Computed values

formula & symmetry & system & theory & result & observed \\
\hline
IrV3O9 & C2/c & - & r2SCAN+U & energy above hull 17 meV/atom; density 4.07 g/cm³; formation energy with spin-orbit coupling -2.037 eV/atom & - \\
BaMgAu$_4$In$_2$ & R$\bar{3}$m, #166 & - & r2SCAN & width of hyperbolic range 0.00 eV; mean interband ε2 from 800 to 2500 nm 32 & - \\
TlSr2CaCu2O7 & P4/mmm & - & r2SCAN & resistivity times mean free path along worst axis 351 ×10⁻¹⁶ Ω m² & - \\
orthorhombic ThRe4Si2 & #58 & - & r2SCAN & volume 16.8 Å³/atom & volume 16.65 Å³/atom (diffraction) \\
RuSb & Pnma, #62 & - & r2SCAN & mean phonon frequency (Ru) 154 cm-1; mean phonon frequency (Sb) 149 cm-1 & - \\
Ni & R-3m & - & r2SCAN & interband ε2 (0.5 eV) 73; interband ε2 (0.75 eV) 47; interband ε2 (1 eV) 37; interband ε2 (1.25 eV) 35; interband ε2 (1.5 eV) 35; interband ε2 (2 eV) 21 & - \\
sodium hydroselenide & P2$_1$/m, #11 & - & PBEsol & mean electron effective mass 0.26 m_e & - \\
YTiSn & P4/nmm, #129 & - & r2SCAN & sizes of spin moments (with spin-orbit coupling, Y) 0.17 μB; sizes of spin moments (with spin-orbit coupling, Ti) 0.83 μB; net spin moment (with spin-orbit coupling) 0.57 μB per formula unit & - \\
ordered Ga$_{0.875}$Al$_{0.125}$As$_{0.25}$Sb$_{0.75}$ & Pm, #6 & ε$_{biax}$ = +1.6% in the (001) plane & PET-OMAD-S+D3(BJ) (machine-learned potential) & energy relative to the unstrained cell 3.133 meV/atom; mean in-plane stress, positive in tension 1.177 GPa & - \\
junction between Al$_{0.1875}$Ga$_{0.8125}$As and Al$_{0.5625}$Ga$_{0.4375}$As$_{0.8125}$Sb$_{0.1875}$, (001) orientation, at the in-plane lattice constant of GaAs & - & - & HSE06 with spin–orbit coupling & electron barrier from the first layer into the second 0.129 eV; hole barrier from the first layer into the second -0.102 eV; theoretical first layer's gap 1.53 eV; theoretical second layer's gap 1.56 eV & - \\
Sr2OTe & Cmcm & (110) surface, 16.2 Å film & HISS+SOC & theoretical smallest direct gap 2.559 eV & - \\
BaZn$_2$O$_3$ & Immm, #71 & (010) surface & PBEsol & surface energy 0.75 J/m2 & - \\
Sc3ZrN3 & I-43m & - & r2SCAN & bulk modulus 165 GPa & - \\
KNbS2 & P63/mmc & F on S's site, in the growth that favours it most & r2SCAN with HSE06 band edges & formation energy with Fermi level in mid gap 2.45 eV & - \\
O1-nickel(IV) oxide & - & - & r2SCAN+U+rVV10 & energy above hull 156 meV/atom; density 5.21 g/cm³ & - \\
CuInTeS & Cc, #9 & temperature: 300 & HSE06 & lattice thermal conductivity in its best direction at 300 K by the Boltzmann equation in HSE06 6.33 W/(m K); mean lattice thermal conductivity with one isotope of each element at 300 K by the Boltzmann equation in HSE06 5.57 W/(m K); share of the heat-carrying phonons' scattering that is by four-phonon collisions in HSE06 at 300 K 15 %; free path beyond which half of the heat is carried at 300 K by the Boltzmann equation in HSE06 110.9 nm; lattice thermal conductivity along a at 300 K by the Boltzmann equation in HSE06 5.37 W/(m K); lattice thermal conductivity along b at 300 K by the Boltzmann equation in HSE06 4.86 W/(m K) & - \\